## B-doped Si with a doping level of 10^18.6 cm⁻³ and a growth temperature of 1125 °C
VASP (PBEsol with hybrid band edges) results
common logarithm of the number of holes per cubic centimeter: 18.60
log10 of the compensating charge concentration in cm⁻³: 12.44
log10 concentration at the solubility limit (at./cm³): 19.83
supersaturation of the dopant: -0.500 eV

## PbTa₂O₆ (space group P4/mmm, no. 123)
r²SCAN results
mass density: 8.86 g/cm^3
energy above the lowest-energy combination of other phases: 35 meV atom⁻¹
cohesive energy: 6.71 eV atom⁻¹

## IrCuAl4 (space group I422)
r²SCAN results
mass density: 6.709 g/cm^3
mean nearest-neighbour distance: 2.544 Å
lattice parameter along the a axis: 6.027 Å
cell length c: 4.957 Å
mean distance between the iridium site and the 10 closest atoms: 2.557 Å

## CsSnCl₃ (space group R3m, no. 160)
DD-r²SCANH with spin-orbit coupling results
calculated band gap: 2.02 eV
expt.: CsSnCl3 (cubic perovskite, Pm-3m): band gap 2.83 eV (powder, 300 K, UV-visible diffuse reflectance)

## cubic K₃Bi (space group Fm-3m, no. 225)
r²SCAN results
m_e*: 0.10 m₀

## HgCdSiTe4 (space group Pc)
r²SCAN+rVV10 results
atomic volume: 32.2 Å3/atom

## CsCl3 (space group R-3m)
r²SCAN results
atomic volume: 32.3 Å3/atom

## Na₃BiO₄ (space group C2/c, no. 15)
GGA-PBE results
mass density: 5.23 g/cm^3
cohesive energy: 3.65 eV atom⁻¹

## Fe₂VAl (space group I4/mmm, no. 139), spin-restricted
r²SCAN results
mass density: 6.94 g/cm^3
cohesive energy: 4.60 eV atom⁻¹
density of states at the Fermi level: 0.04 per eV per atom

## RbCrI₃ (space group Pnma, no. 62)
r²SCAN+rVV10 results
remark: the magnetic order is undecided
max. atomic moment: 3.73 μB
μ_0M: 0.26 T
energy of the lowest non-ferromagnetic order relative to the ferromagnetic state: 1 meV per magnetic atom

## face-centered cubic Ti
r²SCAN results
intrinsic resistivity at 300 K: 39.7 micro-ohm cm
expt.: Ti (hexagonal): resistivity 42 μΩ cm (ideal (bulk) value)

## PtGe (space group P6₃/mmc, no. 194)
r²SCAN results
DOS within ~0.2 eV of E_F: 0.408 states/eV per atom
average electron speed at the Fermi level: 8.357 10⁵ m/s

## TiNiSi (space group P-62m)
r²SCAN results
mass density: 5.76 g/cm^3
energy above the lowest-energy combination of other phases: 42 meV atom⁻¹
cohesive energy: 5.49 eV atom⁻¹
density of states at the Fermi level: 0.49 per eV per atom

## NaBiMn₂O₆ (space group R-3, no. 148)
r²SCAN results
calculated lowest direct bandgap: 2.36 eV

## ReAlSi (space group Cmcm, no. 63)
r²SCAN results
atomic volume: 13.4 Å3/atom

## tetragonal Mn₃Ge
GGA-PBE results
mass density: 7.96 g/cm^3
energy above the lowest-energy combination of other phases: -46 meV atom⁻¹
cohesive energy: 3.98 eV atom⁻¹
density of states at the Fermi level: 0.57 per eV per atom